Computed values

GGA-PBEsol predicts that HfWC in P3m1 has a density ρ of 15.04 g/cc, an average distance from each atom to its closest neighbor of 2.171 Å, a lattice parameter a of 3.093 Å, a lattice parameter c of 4.989 Å and a mean distance d_avg of the 3 nearest atoms from the Hf site of 2.237 Å. GGA-PBEsol predicts that cubic Pb₄TeS₃ in No. 221 has a Debye temperature from elastic constants of 213.9 K. r²SCAN predicts that CaAcV2O6 in Imm2 has a density ρ of 6.64 g/cc, an energy relative to competing phases of -1 meV per atom, a cohesive energy of the solid of 6.36 eV per atom and an electronic DOS g(EF) of 0.26 per eV per atom. r2SCAN+rVV10 gives tetragonal In₂ZrBr₆ in No. 128 a ΔHf of -1.24 eV per atom. r²SCAN gives rhombohedral Zr₂Nb₅Zn in No. 166 a density ρ of 7.89 g/cc, an energy relative to competing phases of 103 meV per atom and an electronic DOS g(EF) of 1.22 per eV per atom. r2SCAN+rVV10 gives triclinic Cs₄TeS₅ in No. 1 a volume per atom of 34.5 A^3/atom. GGA-PBEsol predicts that tetragonal Li₆BaZn₂ in No. 123 has a magnetization M of 0.00 Bohr magnetons per atom. PBE+D3(BJ) predicts that a 2D sheet of tetragonal AuBr in No. 138 (2 ML) has a cleavage energy Ecl of 0.31 J m-2. PET-OMAD-S (machine-learned potential) gives wurtzite HgTe (at the lattice parameters of CdTe) a G_VRH of 10.36 GPa, a polycrystalline Young's modulus (Hill) of 28.68 GPa, a second-order elastic constant C11 of 55.84 GPa, a second-order elastic constant C12 of 38.97 GPa, a second-order elastic constant C13 of 28.68 GPa and a second-order elastic constant C33 of 67.25 GPa. In experiments on unstrained HgTe (F-43m), the shear modulus is 14.7 GPa and the Young's modulus is 39.4 GPa (290 K, Hill average from single-crystal stiffnesses). r2SCAN+rVV10, from the optical spectrum gives 2H-NbSe₂ a free-carrier plasma frequency ωp of 1.57 eV. As measured, it has a plasma energy of 2.71 eV (in the basal plane, conductivity sum rule to 8). r²SCAN predicts that NaSrCdBi in F-43m has a volume per atom of 31.1 A^3/atom. SevenNet-l3i5 (machine-learned potential) predicts that a Br-for-S substitution in cubic NiPS in No. 198 (substituted fraction x = 1/8) has an energy of substitution of 1.05 eV. PET-OMAD-S (machine-learned potential) predicts that 3C-SiC in No. 216 (sheared by +5.4% between the [001] and [110] axes) has a ΔE vs. the undeformed cell of 21.01 meV per atom and a shearing stress of 12.12 GPa. r²SCAN predicts that tetragonal LiSi in No. 123 has a volume per atom of 13.7 A^3/atom. When LiSi (I41/a) is measured, the volume is 15.70 Å³/atom (293 K, diffraction). r²SCAN predicts that tetragonal YAgOSe in No. 129 has a density ρ of 6.62 g/cc, an energy relative to competing phases of 25 meV per atom and a cohesive energy of the solid of 5.25 eV per atom. r²SCAN gives rhombohedral Li₃Ni₄MnO₈ in No. 166 a density ρ of 5.38 g/cc, an energy relative to competing phases of 72 meV per atom, a cohesive energy of the solid of 4.68 eV per atom and an electronic DOS g(EF) of 0.28 per eV per atom. GGA-PBE gives tetragonal TiZrN₂ in No. 123 (at a pressure of 2 GPa) (remark: without LO-TO splitting) a highest-frequency Γ mode without LO–TO splitting of 562 cm⁻¹. r²SCAN predicts that rhombohedral LuAgS₂ in No. 160 has a volume per atom of 22.6 A^3/atom. r²SCAN gives orthorhombic Ta₃V₂WSi in No. 35 a volume per atom of 15.6 A^3/atom. r2SCAN+rVV10 gives cubic CsLaTc₂O₆ in No. 225 a magnetization M of 0.00 Bohr magnetons per atom. GGA-PBEsol gives AcNiSb in P63/mmc (compare: mixture) a PBEsol band gap of 0.00 eV. GGA-PBEsol predicts that α′-Ag₃In has a lattice parameter a of 4.138 Å, a density ρ of 10.27 g/cc and an average distance from each atom to its closest neighbor of 2.926 Å. Experiment gives Ag3In (Pm-3m) a = 4.144 Å (diffraction). r2SCAN+D4 predicts that antifluorite Na2S in Fm-3m has a volume per atom of 22.6 A^3/atom. When it is measured, the volume is 23.39 Å³/atom (diffraction). PBE+D3(BJ) gives a 2D sheet of monoclinic WMoS₃Se in No. 6 (1L) a cleavage energy Ecl of 0.54 J m-2. r2SCAN+rVV10 gives defect chalcopyrite HgIn₂Se₄ a density ρ of 6.20 g/cc and a cohesive energy of the solid of 2.98 eV per atom. Experiment gives it a density of 6.3 g/cm³ (defect chalcopyrite). Stillinger-Weber (force field) gives trigonal HgZnSe₂ in No. 156 (remark: without LO-TO splitting) a highest-frequency Γ mode without LO–TO splitting of 317 cm⁻¹. r²SCAN gives C15 LaNi2 in Fd-3m a calculated band gap of 0.00 eV. Measurements on LaNi2 (phase not stated) find a band gap of 0 eV (a metal, no gap). r²SCAN predicts that hexagonal Lu₅NiPb₃ in No. 193 has a density ρ of 11.48 g/cc, an energy relative to competing phases of 12 meV per atom, a cohesive energy of the solid of 4.42 eV per atom and an electronic DOS g(EF) of 0.65 per eV per atom. DD-r2SCANH with spin-orbit coupling predicts that Ac3AlO6 in Cmc21 has a difference between the lowest direct and fundamental band gaps (E_dir − Eg) in DD-r2SCANH of 0.00 eV. GGA-PBEsol predicts that trigonal In₃GaAl₂N₆ in No. 156 (-0.75% axial strain in the [11̄00] direction) has an electron effective mass of 0.11 m_0. r2SCAN+rVV10 gives monoclinic HfZr₂S₆ in No. 12 (remark: doubtful: it includes the strain energy of another functional's geometry) a ΔHf of -1.87 eV per atom. r2SCAN, of the electrons alone, at long wavelengths predicts that monoclinic KNa₂B₃O₆ in No. 9 has an index of refraction of 1.533 and a linear birefringence of 0.104.